First-principles data

Within r2SCAN, beryllium-doped BP with a dopant concentration of 10^19.3 cm⁻³, grown at 1100 °C and anion share 1 is found to have a log10 of the holes per cm³ of 19.30, an acceptor level of 0.0727 eV, a log10 of the compensating charge per cm³ of 14.95, a log10 of the solubility per cm³ of 18.22 and a supersaturation of 0.457 eV.
Within SevenNet-l3i5 (machine-learned potential), AlAs (+3% uniaxial strain parallel to [110]) is found to have a volume of 23.9 Å³/atom. As measured, unstrained AlAs (F-43m) has a volume of 22.67 Å³/atom (diffraction).
Zr3SnN (P6_3/mmc) was studied in GGA-PBE, where its density equals 7.22 g/cm³, its energy above competing phases equals 98 meV/atom, its cohesive energy equals 6.32 eV/atom and its states at Fermi level equals 1.10 per eV per atom.
The (110) surface of SnSSe (Imma) (10.6 Å film) was studied in r²SCAN, where its mean distance to the nearest neighbour equals 2.571 Å, its distance between the film's outermost nuclei equals 8.796 Å and its shortest distance between two atoms equals 2.479 Å.
CuAl6(100) (C2/m) (8.9 Å thick) was studied in GGA-PBE, where its mean distance to the nearest neighbour equals 2.675 Å, its distance between the film's outermost nuclei equals 7.708 Å and its shortest distance between two atoms equals 2.626 Å.
α-AlF3 (R-3c) was studied in GGA-PBEsol, where its shear modulus (Hill average) equals 62.50 GPa, its Young's modulus (Hill average) equals 123.9 GPa, its elastic constant C11 equals 110.2 GPa, its elastic constant C12 equals -41.32 GPa, its elastic constant C13 equals 28.84 GPa and its elastic constant C33 equals 169.1 GPa.
NaInSe2 (R-3m) ((0001)-plane biaxial strain: +3.6%) was studied in GGA-PBE, where its volume equals 26.5 Å³/atom. Experimentally, unstrained NaInSe2 (R-3m) has a volume of 23.79 Å³/atom (diffraction).
Within rev-vdW-DF2, ordered Cd0.5Zn0.5S (P-4m2) is found to have a hole mass (harmonic mean over directions) of 0.301 m_e.